HSE gives WTiCoO₆ (P-31c) a magnitude of the largest Co magnetic moment within atomic spheres of 2.67 Bohr magnetons. r2SCAN+rVV10 gives Ni(001) on NaF(001) (rock salt structure) (remark: this method failed a lab check: a work of adhesion's change between two substrates) an ideal work of separation of 0.460 J/m², a work of adhesion (limited to the metal's work of cohesion) of 0.456 J/m² and a wetting angle of 148 °. r2SCAN+rVV10 gives C₁₂H₆N₁₈ORb₂ (C2/c) a Bader volume averaged over Rb sites of 26.9 Å^3, a Bader volume averaged over C sites of 6.0 Å^3, a Bader volume averaged over O sites of 20.6 Å^3, a Bader volume averaged over N sites of 17.6 Å^3 and a Bader volume averaged over H sites of 2.1 Å^3. GGA-PBEsol predicts that CoZn3 (I4/mmm) has an atomic volume of 12.4 Å³/atom. WC predicts that Ni₄Co₂FeMn (Pmm2) has a magnetization M of 1.40 Bohr magnetons per atom. r²SCAN gives La2PdGa8 (P4/mmm) a magnitude of CQ(Pd) of 39.3 MHz and a highest Pd NQR frequency of 11.8 MHz. HSE predicts that Ga on Hf's site next to Y on Zr's site in HfZrO4 (Pc) (an ordered alloy) (remark: Ga_Hf–Y_Zr(-4) can rearrange into a lower defect; some electrons of Ga_Hf–Y_Zr(-4) may be the host's own; the host may rearrange around Ga_Hf–Y_Zr(-4); some electrons of Ga_Hf(-3) may be the host's own; the host may rearrange around Ga_Hf(-3)) has a pairing energy for Ga_Hf′′′ + Y_Zr′ -> (Ga_Hf-Y_Zr)′′′′ (isolated defects minus complex) of -0.39 eV. PBEsol+DMFT at 600 K with a fixed double counting gives Sn₂Ga₂Co₃ (Immm) a magnetic-ion contribution to the states at the poorer edge of the DMFT gap (0 if there is no gap or a wide band sets it) of 0.00 %. r2SCAN, against HSE06's band edges gives nickel at the aluminum position in AlInP₂ (P-4m2) an EC − ED of 2.21 eV, an acceptor level above the VBM of 0.76 eV and a deepest defect transition level, from the nearer of the VBM and CBM of 0.76 eV. PBEsol+D3 predicts that PbRbSbCl₆ (P312) (remark: doubtful: it relaxed to a cell whose proportions differ from the given one's by over 8%) has a lowest optical phonon frequency at Γ (imaginary shown as negative) of -40.45 cm^-1. r2SCAN+rVV10 gives PuY₃K₃S₈ (R-3m) a shortest Pu–S distance of 2.70 Å, a shortest Y–S distance of 2.75 Å and a shortest K–S distance of 3.18 Å. r²SCAN gives Ni₄TbP₂ (P4₂/mnm) an atomic volume of 12.8 Å³/atom. HSE predicts that Pb2UO5 (C2/c) has a calculated direct band gap of 3.19 eV, a calculated E_gap with SO coupling of 2.88 eV and a calculated direct gap Eg,dir with spin-orbit coupling included of 2.95 eV. r²SCAN predicts that Sn₃AlNb₁₂ (Pmmm) has a L* (CIELAB colour) of 79, a CIELAB a* of 2, a b* (CIELAB color) of 1 and a CIE 1976 a,b chroma of 2. r2SCAN+SOC predicts that n-type conduction in CuBiO₂ (P2₁/m) (remark: The undoped crystal's own electrons and holes change the coefficient by 10 μV/K or more up to 10¹⁸ per cm³ at 900 K, and the second set's often at heavier doping and lower temperature too. Those values hang on the gap, and on giving electrons and holes the same relaxation time. r2SCAN usually makes a gap too narrow. HSE06 gives these bands a gap of 1.75 eV) has an absolute Seebeck coefficient S(T = 600 K) at doping level N = 1e+18 cm⁻³ of -493 μV/K, an absolute Seebeck coefficient S(T = 600 K) at doping level N = 1e+19 cm⁻³ of -298 μV/K and an absolute Seebeck coefficient S(T = 600 K) at doping level N = 1e+20 cm⁻³ of -127 μV/K. r2SCAN+rVV10 predicts that InZn₃Sb₃ (R-3) has a L* (CIELAB colour) of 75, a CIELAB a* of -1, a b* (CIELAB color) of -6 and a CIE 1976 a,b chroma of 6. HSE gives nitrogen at the sulfur position in ScCuSrSe₂S (Cmcm) a charge-state transition level (−1/0) referenced to the VBM of 0.02 eV and a charge-state transition level (−1/0) under the CBM of 1.59 eV. r2SCAN+rVV10 predicts that ScTe3 (Cmcm) has a zz component of the Sc electric-field-gradient tensor in its principal axis system of -1.44 ×10²¹ V/m², an asymmetry parameter η of the Sc EFG tensor of 0.08, a magnitude of CQ(Sc) of 7.66 MHz and a highest Sc NQR frequency of 1.64 MHz. r²SCAN gives Mg₆Sr₂Ge₃ (P-62m) a resistivity–mean free path product along the worst axis of 68.8 ×10⁻¹⁶ Ω m². r²SCAN predicts that GaP (Cmc2₁) has an atomic volume of 20.2 Å³/atom. Experimentally, GaP (F-43m) has a volume of 20.24 Å³/atom (diffraction). r²SCAN gives Ni₂TiMgSb₂ (I-42d) (at 300 K) a lattice thermal conductivity (kL) of 11 W m⁻¹ K⁻¹, a lattice thermal conductivity κ_pure of isotopically pure material of 11 W m⁻¹ K⁻¹, a lattice thermal conductivity of a polycrystal with 100 nm grains of 6.1 W m⁻¹ K⁻¹, a thermal diffusivity due to phonons of 4.9 mm²/s, an isochoric volumetric heat capacity of 2.17 MJ/(m³ K) and a heat-capacity-weighted anharmonic phonon linewidth as a percentage of frequency of 0.55. Measurements on Ni2TiMgSb2 (alloy, F-43m) find a thermal conductivity of 2.6 W/(m K) (300 K, less the electrons' part). HSE predicts that Cl on S's site in Cs3AsS4 (Pnma) (site 4c at 0.21 0.25 0.75) has a charge-state transition level (0/+1) referenced to the VBM of 1.63 eV, a charge-state transition level (0/+1) under the CBM of 1.85 eV, a charge-state transition level (−1/0) referenced to the VBM of 2.04 eV and a charge-state transition level (−1/0) under the CBM of 1.44 eV. r²SCAN gives TaBS (R-3m) (on the lattice of TaBSe) an average DOS within approximately ±0.2 eV of the Fermi level of 0.143 states/eV per atom. r2SCAN+SOC gives electrons in Ba2YNbO6 (I4/m) a highest power factor normalised by the relaxation time at 300 K of 33 ×10¹⁰ W/(m K² s), a highest power factor normalised by the relaxation time at 600 K of 68 ×10¹⁰ W/(m K² s) and a highest power factor normalised by the relaxation time at 900 K of 97 ×10¹⁰ W/(m K² s).